First-principles data

PBEsol+DMFT run on Ti4Ta2C5 (110) (C2/m), 4.4 Å film finished: electronic specific-heat coefficient γ = 19.07 mJ/(mol K²)
PBEsol+DMFT run on Pd2Se3 (R-3m) finished: electronic specific-heat coefficient γ = 3.960 mJ/(mol K²)
PBEsol+DMFT run on Pd2Pt2Al (I4/mmm), +1% uniaxial strain along [100] finished: electronic specific-heat coefficient γ = 11.825 mJ/(mol K²)
r2SCAN run on La2Al3Si2 (C2/m) finished: ΔE_hull = 143 meV atom⁻¹, cohesive energy (E_coh) = 4.49 eV atom⁻¹, total density of states (TDOS) at E_F = 0.41 per eV per atom, γ_bare = 6.72 mJ/(mol K²), density = 4.55 g cm⁻³
r2SCAN run on Sc5Sn3 (I4/mcm) finished: ΔE_hull = 31 meV atom⁻¹, cohesive energy (E_coh) = 4.46 eV atom⁻¹, total density of states (TDOS) at E_F = 0.52 per eV per atom, γ_bare = 9.92 mJ/(mol K²), density = 5.18 g cm⁻³, formation energy with SOC = -0.723 eV atom⁻¹
r²SCAN+U+rVV10 run on CsAg2MnBr8 (P-1) finished: ΔE_hull = 92 meV atom⁻¹, total density of states (TDOS) at E_F = 0.27 per eV per atom, γ_bare = 7.7 mJ/(mol K²), density = 4.88 g cm⁻³
r2SCAN run on HfVCo (Imma) finished: ΔE_hull = 60 meV atom⁻¹, cohesive energy (E_coh) = 5.47 eV atom⁻¹, total density of states (TDOS) at E_F = 0.71 per eV per atom, γ_bare = 5.04 mJ/(mol K²), density = 10.95 g cm⁻³, formation energy with SOC = -0.220 eV atom⁻¹
PBEsol+DMFT run on Co2Al3 (101) (I4/mmm), 8.6 Å film finished: electronic specific-heat coefficient γ = 19.390 mJ/(mol K²)
PBEsol+DMFT run on Co5GaC2 (Immm), +1% biaxial strain in the (001) plane, other dimensions held finished: electronic specific-heat coefficient γ = 26.736 mJ/(mol K²)
r2SCAN run on Mg6Cu16Si7-type Ta6Ni16Ge7 finished: ΔE_hull = 0.0 meV atom⁻¹, cohesive energy (E_coh) = 5.52 eV atom⁻¹, total density of states (TDOS) at E_F = 0.62 per eV per atom, γ_bare = 42.3 mJ/(mol K²), density = 11.58 g cm⁻³, formation energy with SOC = -0.374 eV atom⁻¹
PET-MAD, harmonic, at constant volume, on a structure that the potential relaxed and DFT didn't run on Ru3As2 (C2/m) finished: harmonic vibrational heat capacity at T = 298 K using a machine-learning force field (MLFF) = 117.5 J/(mol K)
PBEsol, harmonic, at constant volume run on HfB2O5 (P21/c) finished: constant-volume heat capacity at 298 K (PBEsol, harmonic approximation) = 110.4 J/(mol K)
r²SCAN, harmonic, at constant volume run on KSr2Ta3O9 (P-3m1) finished: constant-volume heat capacity at 298 K (r2SCAN, harmonic approximation) = 300 J/(mol K)
r²SCAN+rVV10 run on CeTe2S (Cmcm) finished: ΔE_hull = 0.0 meV atom⁻¹, cohesive energy (E_coh) = 4.51 eV atom⁻¹, total density of states (TDOS) at E_F = 0.24 per eV per atom, γ_bare = 2.28 mJ/(mol K²), density = 6.31 g cm⁻³, formation energy with SOC = -1.395 eV atom⁻¹
PBEsol+DMFT run on Ti4C (Pm-3m) finished: electronic specific-heat coefficient γ = 28.965 mJ/(mol K²)
r2SCAN run on HfGa2Al (I-4m2) finished: ΔE_hull = 0.0 meV atom⁻¹, cohesive energy (E_coh) = 4.35 eV atom⁻¹, total density of states (TDOS) at E_F = 0.25 per eV per atom, γ_bare = 2.36 mJ/(mol K²), density = 8.51 g cm⁻³, formation energy with SOC = -0.445 eV atom⁻¹
r2SCAN run on PdSiP (C2/m) finished: ΔE_hull = 89 meV atom⁻¹, cohesive energy (E_coh) = 4.41 eV atom⁻¹, total density of states (TDOS) at E_F = 0.08 per eV per atom, γ_bare = 0.60 mJ/(mol K²), density = 5.21 g cm⁻³
PET-MAD, harmonic, on a structure that the potential relaxed and DFT didn't run on NbNi2As3 (P-6m2) finished: upper-to-lower edge frequency ratio of the lowest phonon band gap (machine-learning potential, 1 if no gap) = 1, vibrational zero-point energy calculated with a machine learning force field = 32.6 meV atom⁻¹, harmonic lattice entropy at 298 K from ML force field phonons = 189.0 J/(mol K)
r2SCAN run on Fe2P-type dimanganese phosphide (Mn2P) (P-62m) finished: phonon entropy S_ph(50 K) = 3.0 J/(mol K), phonon entropy S_ph(100 K) = 17.1 J/(mol K), phonon entropy S_ph(200 K) = 49.2 J/(mol K), phonon entropy S_ph(298 K) = 74.1 J/(mol K), phonon entropy S_ph(600 K) = 123.3 J/(mol K), phonon entropy S_ph(1000 K) = 160.8 J/(mol K); vs experiment: standard entropy 91.02 J/(mol K) (298.15 K, adiabatic calorimetry)
r2SCAN run on VCo4Ga3 (I4/mmm) finished: ΔE_hull = 5 meV atom⁻¹, cohesive energy (E_coh) = 4.26 eV atom⁻¹, total density of states (TDOS) at E_F = 0.48 per eV per atom, γ_bare = 9.04 mJ/(mol K²), density = 8.77 g cm⁻³
r2SCAN run on Ba2Pd4In3Ga (P-4m2) finished: ΔE_hull = 59 meV atom⁻¹, cohesive energy (E_coh) = 3.71 eV atom⁻¹, total density of states (TDOS) at E_F = 0.56 per eV per atom, γ_bare = 13.2 mJ/(mol K²), density = 7.71 g cm⁻³
PBEsol+DMFT run on VFe2Pt2 (C2/m) finished: electronic specific-heat coefficient γ = 51.20 mJ/(mol K²)
r2SCAN run on Ba2Ni2Ga3 (C2/m) finished: ΔE_hull = 68 meV atom⁻¹, cohesive energy (E_coh) = 3.50 eV atom⁻¹, total density of states (TDOS) at E_F = 0.58 per eV per atom, γ_bare = 9.52 mJ/(mol K²), density = 6.56 g cm⁻³
r2SCAN run on RbAg5F8 (C2/m) finished: ΔE_hull = 59 meV atom⁻¹, cohesive energy (E_coh) = 3.05 eV atom⁻¹, total density of states (TDOS) at E_F = 0.37 per eV per atom, γ_bare = 12.2 mJ/(mol K²), density = 6.00 g cm⁻³